## trigonal PaRu2P2 (protactinium ruthenium phosphide) in P-3m1, #164
GGA-PBEsol results
full-QHA αV/3 at room temperature (PBEsol): 5.2 ×10⁻⁶ K⁻¹
PBEsol thermal expansion mode cancellation ratio −α_neg/α_pos at room temperature: 6 %
magnitude of the average linear CTE at room temperature from PBEsol: 5.0 ×10⁻⁶ K⁻¹

## cubic ScFe2P (scandium iron phosphide) in Fm-3m, #225
r2SCAN+rVV10 results
formation energy per atom: -0.24 eV/atom

## Ni8Rh3Pd2H5 in C2/m
r²SCAN results
mean atomic volume: 9.5 A^3/atom

## Ag2AlBS4 in I-4
GGA-PBEsol results
ρ: 4.37 g/cm^3

## Al3B5N8 in Cm, -1% uniaxial strain along [100]
optB88-vdW results
calculated minimum vertical band gap: 3.420 eV

## trigonal ScTiNb2CN3 in P3m1, #156
r²SCAN results
mean atomic volume: 10.6 A^3/atom

## rhombohedral Mg-Pt-Be compound Mg3Pt2Be3 in R-3m, #166, element: Pt
PBEsol, harmonic results
DFT-PBEsol per-axis ⟨u²⟩^(1/2) of Pt at T = 298 K: 0.104 Å

## tetragonal TaTe4 (tantalum telluride) in P4/mcc, #124
r²SCAN results
ρ: 7.58 g/cm^3
energy above the convex hull of competing phases: 18 meV per atom
E_coh: 3.68 eV/atom
density of states at the Fermi energy: 0.274 per eV per atom

## triclinic (C4H6O4)(Br2) in P-1, #2
r2SCAN+D4 results
magnetic moment per atom: 0.00 μB/atom

## tetragonal KTbF4 (potassium terbium fluoride) in I41/amd, #141
HSE results
remark: 4f levels left out
calculated Eg (direct): 9.33 eV

## rhombohedral AlBNAs in R3m, #160
PET-OMAD-S (machine-learned potential) results
lowest q = 0 optical phonon frequency ν_opt (minus sign if imaginary): 150.1 cm-1

## YNi3CuAl in P2/m
r²SCAN results
mean atomic volume: 14.1 A^3/atom

## trigonal CsAlMo2O8 (cesium aluminum molybdenum oxide) in P-3m1, #164
r2SCAN, of the electrons alone, at long wavelengths results
refractive index n: 1.676
birefringence: 0.034

## trigonal K2Sc4O7 (potassium scandium oxide) in P-31m, #162
GGA-PBE results
ρ: 3.25 g/cm^3
energy above the convex hull of competing phases: 36 meV per atom
E_coh: 6.10 eV/atom

## tetragonal Mn3CN in I4mm, #107
r²SCAN results
ρ: 6.17 g/cm^3
E_coh: 4.69 eV/atom
density of states at the Fermi energy: 0.24 per eV per atom

## LiPt2Cu in Pmm2
GGA-PBEsol results
e-ph-limited resistivity at room temperature, minimised over current direction: 4.05 μΩ cm
resistivity anisotropy ρ_max/ρ_min: 3.07
resistivity due to phonon scattering at 77 K, calculated with Ziman's formula: 0.93 μΩ cm
phonon-limited temperature coefficient of resistivity α (300 K): 0.36 % per K
Drude relaxation time at room temperature: 21.4 fs
ħω_p (PBEsol): 6.39 eV

## cubic Mg3CuO4 (magnesium copper oxide) in Pm-3m, #221
GGA-PBEsol results
cell parameter a: 4.198 Å

## Li2Ni3Si4 in P-3m1
r²SCAN results
width of the hyperbolic energy window: 0.00 eV
C*ab: 17
CIE 1976 lightness (L*): 79
a* value: 4
b*: 16
smallest principal value of ħω_p: 4.00 eV

## LuBi(BO3)2 in P-1
r²SCAN results
ρ: 7.05 g/cm^3
energy above the convex hull of competing phases: 8 meV per atom
E_coh: 6.25 eV/atom

## orthorhombic Cs4Cr6S7 (cesium chromium sulfide) in Amm2, #38
HSE results
Eg (HSE06): 1.08 eV

## diamond-cubic Ge in Fd-3m, #227, at 6 GPa
PET-OMAD-S (machine-learned potential) results
G_Hill: 40.54 GPa
polycrystalline Young's modulus (Hill): 106.0 GPa
stiffness matrix element C11: 129.1 GPa
stiffness matrix element C12: 73.12 GPa
stiffness matrix element C44: 51.95 GPa
Poisson's ratio (Voigt–Reuss–Hill average): 0.307
experimental value: Ge (Fd-3m): shear modulus 54.5 GPa (isotropic aggregate from single-crystal elastic constants); Ge (cubic, Fd-3m) at ambient pressure: C44 67 GPa (single crystal, 298 K, adiabatic); Ge (diamond, Fd-3m) at ambient pressure: Young's modulus 137.1 GPa (single crystal, in the (111) plane), C11 124 GPa (298 K, ultrasound), C12 48.3 GPa (300 K), Poisson's ratio 0.27 (300 K)

## orthorhombic La3FeO6 (lanthanum iron oxide) in Cmc21, #36
r2SCAN+U results
ρ: 5.94 g/cm^3
energy above the convex hull of competing phases: 10 meV per atom

## tetragonal AlBP2 in P-4m2, #115, on the lattice of GaBP2
DFT-LDA results
hole effective mass (harmonic mean over directions): 0.318 m_0

## tetragonal ordered In0.4Ga0.2Al0.4P in I-4m2, #119
GGA-PBEsol results
cell parameter a: 3.973 Å
c-axis length: 28.17 Å

## tetragonal ordered Al0.5Ga0.5Sb in P-4m2, #115
r²SCAN results
mean atomic volume: 29.2 A^3/atom

## K3Mo2Cl9 in P63/m
r2SCAN+rVV10 results
mean atomic volume: 25.4 A^3/atom
experimental value: volume 25.91 Å³/atom (diffraction)

## trigonal ScTa4C3F in P-3m1, #164
r2SCAN+D4 results
mean atomic volume: 12.9 A^3/atom

## tetragonal Ti-Pd compound Ti3Pd5 in P4/mmm, #123
r²SCAN results
magnetic moment per atom: 0.00 μB/atom

## orthorhombic RbNaFeO3 (rubidium sodium iron oxide) in Cmcm, #63
r2SCAN+U results
magnetic moment per atom: 0.00 μB/atom

## monoclinic Hf2Ge3Sb in P21/m, #11
r²SCAN results
ρ: 9.74 g/cm^3
energy above the convex hull of competing phases: 91 meV per atom
E_coh: 4.90 eV/atom
density of states at the Fermi energy: 0.27 per eV per atom

## tetragonal Ta2Se (tantalum selenide) in P4/nmm, #129
r²SCAN results
√⟨v_F²⟩: 2.89 10⁵ m/s
average in-plane plasma frequency (r2SCAN): 3.00 eV

## rock-salt CaTe in Fm-3m
GGA-PBEsol results
cell parameter a: 6.292 Å
ρ: 4.472 g/cm^3
mean nearest-neighbor separation: 3.146 Å
shortest Ca–X distance (X in the first shell): 3.146 Å
longest Ca bond length in the first coordination shell: 3.146 Å
experimental value: a = 6.356 Å (NaCl type, 298 K), density 4.33 g/cm³ (B1)